First-principles data

DFT (r2SCAN) gives NbGeSb [P4/nmm] a share of sunlight that a flat surface absorbs of 51 %, a plasmonic quality −ε1/ε2 at 532 nm of 0.00, a reflectance at 532 nm of 51 %, a transmittance of daylight through a film 10 nm thick of 18 % and a contrast of the reflectance between polarisations at 532 nm of 4 points.

GW (G0W0@PBE) gives zinc-blende GaAs [F-43m] (-1.2% uniaxial strain along [110]) a theoretical smallest direct gap of 1.192 eV. Experimentally, unstrained GaAs (ZnS type, F-43m) has a band gap of 1.35 eV (298 K).

DFT (r2SCAN) gives HfNbC2 [P-3m1] (on the lattice of TaNbC2) a resistivity from phonons at 300 K (in the basal plane) of 50.06 μΩ cm, a resistivity from phonons at 300 K (along c) of 46.09 μΩ cm, an electron-phonon coupling constant λ of 1.049 and an electrons' mean free path at 300 K of 3.068 nm.

DFT-PBEsol predicts that body-centered cubic Rb has a phonon-limited resistivity at 300 K of 14 μΩ cm. Experiment gives Rb (Im-3m) a resistivity of 12.5 μΩ cm (bcc, 293.15 K).

r2SCAN+U predicts that Na2Fe(O2)(PO4) [P-1] has a largest atomic moment of 3.87 μB, a magnetisation of 0.00 T and a lead of parallel spins over the best other order of -47 meV per magnetic atom.

DFT (r2SCAN) gives rock-salt ZnSe a formation energy of -0.5 eV/atom. Experimentally, ZnSe (α, F-43m) has a formation enthalpy of -164.5 kJ/mol (298.15 K, vapour pressure).

DFT (r2SCAN) gives Ba2LuPaO6 [Fm-3m] a net magnetic moment of 0.0 μB/atom.

DFT (LDA) gives Si2N2O [Cmc2_1] a mean electron effective mass of 0.48 m_e.

DFT-PBE gives Hg4SeTe3 [R3m] a lowest optical phonon at the zone centre (negative if imaginary) of 16.72 cm⁻¹.

DFT (r2SCAN) predicts that Zr3N4 [P2/c] has a formation energy of -1.7 eV/atom.

PBE+U gives Rb2Co2Nb4O13 [C2/m] a volume of 15 Å³/atom.

DFT (r2SCAN) predicts that LaAgAu [I4mm] has a shear modulus of 9 GPa and a Young's modulus of 26 GPa.

a learned potential, on a structure that the potential relaxed and DFT didn't predicts that Zr4Be3Si4B [P-6m2] has a volume by a learned potential, on a structure that it relaxed and DFT didn't of 13.93 Å³ per atom, a formation energy by a learned potential, on a structure that it relaxed and DFT didn't of -0.725 eV per atom and an energy above rivals by a learned potential, on a structure that it relaxed and DFT didn't of 67 meV per atom.

DFT (r2SCAN) predicts that Li6Co7Al16 [Fm-3m] has a density of 3.65 g/cm³, an energy above competing phases of 25 meV/atom, a cohesive energy of 3.79 eV/atom and a states at Fermi level of 0.40 per eV per atom.

r2SCAN+rVV10 gives Lu2O2Te [P-3m1] a net magnetic moment of 0.0 μB/atom.

DFT-PBEsol predicts that cubic antiperovskite K3OI has a volume of 29 Å³/atom. In the lab, K3OI (Pm-3m) shows a volume of 29.49 Å³/atom (diffraction).

r2SCAN+rVV10 gives ilmenite-type CuVO3 [R-3] a density of 5.54 g/cm³, an energy above competing phases of -21 meV/atom and a cohesive energy of 5.49 eV/atom.

PET-MAD-S 1.6 (machine-learned potential) predicts that rock-salt PbSe [Fm-3m] (-1.6% biaxial strain in the (001) plane) has a volume of 29 Å³/atom. Measurements on unstrained PbSe (Fm-3m) find a volume of 28.45 Å³/atom (120 K, diffraction).

PET-OMAD-S (machine-learned potential) predicts that KYS2 [R-3m] has a shear modulus (Hill average) of 28.94 GPa, a Young's modulus (Hill average) of 71.26 GPa, an elastic constant C11 of 92.31 GPa, an elastic constant C12 of 22.79 GPa, an elastic constant C13 of 24.09 GPa and an elastic constant C33 of 72.67 GPa.

DFT-PBEsol predicts that LaPd2Si2 [I4/mmm] has a net magnetic moment of 0.0 μB/atom.

DFT (r2SCAN) gives AgTiF5 [Imm2] a density of 3.81 g/cm³, an energy above competing phases of 41 meV/atom and a cohesive energy of 4.63 eV/atom.

r2SCAN+rVV10 predicts that LiBaMn3N3 [P4/nmm] has a volume of 13 Å³/atom.

r2SCAN+rVV10 gives VSeS3 [P-1] a volume of 21 Å³/atom.

HSEsol gives Mg4CdTe5 [I-4] a theoretical band gap of 2.9 eV.